Within PBEsol, B2 CoAl (#221) (+0.75% biaxial strain parallel to (111)) is found to have a cell length a of 2.834 Å, a density of 6.270 g/cm3, a mean nearest-neighbor separation of 2.437 Å, a shortest bond length from Co to its first coordination sphere of 2.437 Å, a d_max from Co to its first coordination shell of 2.460 Å and an ε_⊥ (normal to the (111) plane) of -0.328 %. Measurements on unstrained CoAl (Pm-3m) find a = 2.86 Å. Measurements on unstrained CoAl (Pm-3m) find a density of 6.04 g/cm³ (given as specific gravity).
antifluorite Li2S (#225) (+2.4% biaxial strain parallel to (111)) was studied in PBEsol, where its cell length a equals 5.727 Å, its density equals 1.626 g/cm3, its mean nearest-neighbor separation equals 2.437 Å, its shortest bond length from S to its first coordination sphere equals 2.437 Å, its d_max from S to its first coordination shell equals 2.494 Å and its ε_⊥ (normal to the (111) plane) equals -1.024 %. Experimentally, unstrained Li2S (cubic, Fm-3m) has a density of 1.64 g/cm³ (298 K). Experimentally, unstrained Li2S (fluorite, Fm-3m) has a = 5.71 Å (X-ray diffraction).
Mg substituting for Ga (site 3 of 4) in Ag4Ga4S6TeSe (P1) (25% Mg) was studied in PBE, where its cell length a equals 6.851 Å, its b equals 6.973 Å, its c-axis length equals 8.333 Å, its average distance from the impurity site to the 4 nearest atoms equals 2.481 Å and its ΔV/V (per-atom volumes) equals 1.280 %.
Within PBEsol, Hf2Au (#139) (+1.6% biaxial strain parallel to (001)) is found to have a cell length a of 3.257 Å, a c-axis length of 11.33 Å, a density of 15.31 g/cm3, a mean nearest-neighbor separation of 2.943 Å, a shortest bond length from Hf to its first coordination sphere of 2.943 Å and a d_max from Hf to its first coordination shell of 3.257 Å. Measurements on unstrained Hf2Au (I4/mmm) find a = 3.231, c = 11.606 Å (X-ray powder diffraction).
Within PBEsol, Na3As-type Li3P (+1.5% biaxial strain parallel to (11-20)) is found to have a cell length a of 4.245 Å, a c-axis length of 7.621 Å, a density of 1.460 g/cm3, a mean nearest-neighbor separation of 2.480 Å, a shortest bond length from P to its first coordination sphere of 2.432 Å and a d_max from P to its first coordination shell of 2.787 Å. Measurements on unstrained Li3P (hexagonal, P63/mmc) find a = 4.264 Å and a density of 1.43 g/cm³.
galena (PbS) (Fm-3m) was studied in PBEsol, where its cell length a equals 5.903 Å, its density equals 7.727 g/cm3, its mean nearest-neighbor separation equals 2.951 Å, its shortest bond length from S to its first coordination sphere equals 2.951 Å and its d_max from S to its first coordination shell equals 2.951 Å. Experimentally, it has a = 5.94 Å (295 K, synchrotron X-ray powder diffraction) and a density of 7.57 g/cm³ (295.55 K, synthetic).
rock-salt CaTe (Fm-3m) was studied in PBEsol, where its cell length a equals 6.292 Å, its density equals 4.472 g/cm3, its mean nearest-neighbor separation equals 3.146 Å, its shortest bond length from Te to its first coordination sphere equals 3.146 Å and its d_max from Te to its first coordination shell equals 3.146 Å. In experiments on it, a = 6.35 Å (NaCl type, 298 K) and the density is 4.33 g/cm³ (B1).
Within PBEsol, NiCuAl (#44) is found to have a cell length a of 2.714 Å, a b of 3.261 Å, a c-axis length of 7.949 Å, a density of 7.044 g/cm3 and a mean nearest-neighbor separation of 2.481 Å.
Within PBEsol, Li2O (Fm-3m) is found to have a cell length a of 4.581 Å, a density of 2.064 g/cm3, a mean nearest-neighbor separation of 1.984 Å and an average distance from Li to its 4 nearest neighbors of 1.984 Å. In the lab, it shows a = 4.62 Å (fluorite, X-ray diffraction) and a density of 2010 kg/m³ (298 K, theoretical density).
HfGeTi2O8 (P2) was studied in r2SCAN, where its cell length a equals 5.368 Å, its b equals 5.374 Å, its c-axis length equals 5.595 Å, its density equals 5.563 g/cm3, its mean nearest-neighbor separation equals 1.921 Å and its interaxial angle β in the conventional cell equals 118.6 deg.
zinc-blende InP (under uniaxial strain of -1.2% in the [111] direction) was studied in PBEsol, where its cell length a equals 5.869 Å, its density equals 4.791 g/cm3, its mean nearest-neighbor separation equals 2.534 Å, its shortest bond length from In to its first coordination sphere equals 2.534 Å, its d_max from In to its first coordination shell equals 2.544 Å and its average transverse strain equals 0.284 %. Experimentally, unstrained InP (F-43m) has a density of 4.79 g/cm³ (300 K). Experimentally, unstrained InP (cubic, F-43m) has a = 5.869 Å.
Within PBEsol, GeSi2O6 (C222) (+3% uniaxial strain along [010]) is found to have a cell length a of 5.127 Å, a b of 9.316 Å, a c-axis length of 5.573 Å, a density of 2.805 g/cm3, a mean nearest-neighbor separation of 1.632 Å and a shortest bond length from Ge to its first coordination sphere of 1.737 Å.
Within PBEsol, the As_S defect (next to 1 Cd and 3 Mg) in ordered Mg0.5Cd0.5S (#160) (substitution level 1/14) is found to have a cell length a of 4.105 Å, a c-axis length of 19.67 Å, an average distance from the impurity site to the 4 nearest atoms of 2.604 Å and a ΔV/V (per-atom volumes) of 1.207 %.
AuCu3-type YSn3 was studied in PBEsol, where its cell length a equals 4.645 Å, its density equals 7.373 g/cm3 and its mean nearest-neighbor separation equals 3.285 Å. In the lab, it shows a = 4.667 Å (experimental value quoted from Kawashima et al.).
2H-SiC was studied in PBEsol, where its cell length a equals 3.076 Å, its c-axis length equals 5.048 Å, its density equals 3.220 g/cm3, its mean nearest-neighbor separation equals 1.883 Å, its shortest bond length from Si to its first coordination sphere equals 1.883 Å and its d_max from Si to its first coordination shell equals 1.897 Å. In experiments on it, a = 3.08, c = 5.05 Å (2H (wurtzite)) and the density is 3.2 g/cm³ (2H wurtzite, single crystal, X-ray density, X-ray diffraction).
Cu2O (#224) (at a pressure of 12 GPa) was studied in r2SCAN, where its cell length a equals 4.147 Å, its density equals 6.663 g/cm3, its mean nearest-neighbor separation equals 1.796 Å, its shortest bond length from O to its first coordination sphere equals 1.796 Å, its d_max from O to its first coordination shell equals 1.796 Å and its volume change equals -7.542 %. Experimentally, Cu2O (cubic, Pn-3m) at ambient pressure has a = 4.26 Å and a density of 6 g/cm³ (298 K).
Within PBE, the Mo_Ti defect in ZrTi2N3 (#164) (substitution level 1/8) is found to have a cell length a of 3.102 Å, a c-axis length of 7.549 Å, an average distance from the impurity site to the 6 nearest atoms of 2.201 Å and a ΔV/V (per-atom volumes) of 0.337 %.
The As_Si defect in ordered TiSi0.5Ge0.5 (#12) (dopant: As, 12.5%) was studied in PBEsol, where its cell length a equals 8.364 Å, its b equals 3.628 Å, its c-axis length equals 4.460 Å, its average distance from the impurity site to the 12 nearest atoms equals 2.842 Å and its ΔV/V (per-atom volumes) equals 0.917 %.
CoNiSi2 (#25) was studied in PBE, where its cell length a equals 2.907 Å, its b equals 3.320 Å and its c-axis length equals 4.747 Å.
ordered Ga0.5Al0.5N (#160) (-1.6% biaxial strain parallel to (0001)) was studied in PBEsol, where its cell length a equals 3.090 Å, its c-axis length equals 15.48 Å, its density equals 4.853 g/cm3, its mean nearest-neighbor separation equals 1.894 Å, its shortest bond length from Al to its first coordination sphere equals 1.884 Å and its d_max from Al to its first coordination shell equals 1.888 Å.
CuOsO3 (#167) was studied in PBE, where its cell length a equals 5.184 Å, its c-axis length equals 13.71 Å, its density equals 9.424 g/cm3, its mean nearest-neighbor separation equals 1.945 Å and its average distance from Os to its 6 nearest neighbors equals 1.995 Å.
Within PBEsol, LiIrGa2 (Fm-3m) (at 3 GPa) is found to have a cell length a of 5.976 Å, a density of 10.54 g/cm3, a mean nearest-neighbor separation of 2.588 Å, a shortest bond length from Ga to its first coordination sphere of 2.588 Å, a d_max from Ga to its first coordination shell of 2.588 Å and a volume change of -1.980 %. In experiments on LiIrGa2 (Fm-3m) at ambient pressure, a = 6.004 Å (diffraction).
KMgBi (#129) was studied in PBEsol, where its cell length a equals 4.870 Å, its c-axis length equals 8.349 Å, its density equals 4.568 g/cm3 and its mean nearest-neighbor separation equals 3.204 Å. In the lab, KMgBi (P4/nmm) shows a = 4.881, c = 8.377 Å (295 K, powder X-ray diffraction).
Within PBEsol, the B_C defect (site 4 of 4) in MoSi3C4 (#156) (substitution level 1/16) is found to have a cell length a of 3.109 Å, a c-axis length of 10.57 Å, an average distance from the impurity site to the 4 nearest atoms of 1.929 Å and a ΔV/V (per-atom volumes) of 1.278 %.